- ScHf3Ge4 (Pm): DFT (r2SCAN) E_hull 9 meV atom⁻¹, cohesive energy of the solid 5.56 eV atom⁻¹, density of states at the Fermi energy 0.43 per eV per atom, Sommerfeld constant without mass enhancement 8.16 mJ/(mol K²), mass density 9.86 g/cm3, formation energy per atom including spin-orbit coupling -0.734 eV atom⁻¹
- B6N5P (Pmm2): DFT-PBEsol lowest zone-centre optic mode frequency (negative when imaginary) 274.5 cm-1, coefficient of linear expansion at room temperature averaged over the three principal axes 2.103 ppm/K, Grüneisen γ(300 K) 0.813, isobaric heat capacity at room temperature 120.6 J/(mol K), entropy at 298.15 K 60.36 J/(mol K)
- Ni6Tm3Si2 (No. 229): DFT (r2SCAN) E_hull 0.0 meV atom⁻¹, density of states at the Fermi energy 0.26 per eV per atom, Sommerfeld constant without mass enhancement 6.7 mJ/(mol K²), mass density 9.47 g/cm3
- Ni4LuP2 (No. 136): DFT (r2SCAN) E_hull 0.0 meV atom⁻¹, cohesive energy of the solid 5.11 eV atom⁻¹, density of states at the Fermi energy 0.66 per eV per atom, Sommerfeld constant without mass enhancement 10.85 mJ/(mol K²), mass density 9.04 g/cm3 [experimental value: Sommerfeld coefficient 15.61 mJ/(mol K²) (below 10 K, from the heat capacity, on a polycrystal)]
- Pt9PdNb2 (No. 123): DFT (r2SCAN) E_hull 6 meV atom⁻¹, cohesive energy of the solid 6.20 eV atom⁻¹, density of states at the Fermi energy 0.57 per eV per atom, Sommerfeld constant without mass enhancement 16.3 mJ/(mol K²), mass density 18.27 g/cm3, formation energy per atom including spin-orbit coupling -0.507 eV atom⁻¹
- Cu5MgSc6 (No. 65): DFT (r2SCAN) E_hull 37 meV atom⁻¹, cohesive energy of the solid 3.98 eV atom⁻¹, density of states at the Fermi energy 0.67 per eV per atom, Sommerfeld constant without mass enhancement 19.0 mJ/(mol K²), mass density 4.75 g/cm3
- Al5Ni2Co2Ir (No. 99), (110) surface, 4.1 Å film: PBEsol+DMFT γel 52.83 mJ/(mol K²)
- La8P3OS4 (R-3m): r²SCAN+rVV10 E_hull 65 meV atom⁻¹, cohesive energy of the solid 6.01 eV atom⁻¹, density of states at the Fermi energy 0.37 per eV per atom, Sommerfeld constant without mass enhancement 14.1 mJ/(mol K²), mass density 5.57 g/cm3
- SrZnCr2O8 (R-3): DFT (r2SCAN) constant-volume heat capacity at 50 K 50 J/(mol K), constant-volume heat capacity at 100 K 112 J/(mol K), constant-volume heat capacity at 200 K 182 J/(mol K), constant-volume heat capacity at 298 K 220 J/(mol K), constant-volume heat capacity at 600 K 270 J/(mol K), constant-volume heat capacity at 1000 K 287 J/(mol K)
- Au2Pd6Cr (No. 136): DFT (r2SCAN) E_hull 4 meV atom⁻¹, cohesive energy of the solid 4.00 eV atom⁻¹, density of states at the Fermi energy 1.08 per eV per atom, Sommerfeld constant without mass enhancement 22.95 mJ/(mol K²), mass density 12.99 g/cm3, formation energy per atom including spin-orbit coupling -0.128 eV atom⁻¹
- MnFeAl12 (Amm2): r²SCAN+DMFT at 600 K with a fixed double counting magnetic-ion PDOS normalized to the total DOS at the poorer DMFT gap edge (0 when the gap is absent or determined by a wide band) 0.00 %, electronic heat capacity coefficient by DMFT 10.1 mJ/(mol K²)
- CoFeMnTa (No. 216): DFT (r2SCAN) E_hull 72 meV atom⁻¹, cohesive energy of the solid 5.27 eV atom⁻¹, density of states at the Fermi energy 0.44 per eV per atom, Sommerfeld constant without mass enhancement 4.16 mJ/(mol K²), mass density 11.25 g/cm3, formation energy per atom including spin-orbit coupling -0.132 eV atom⁻¹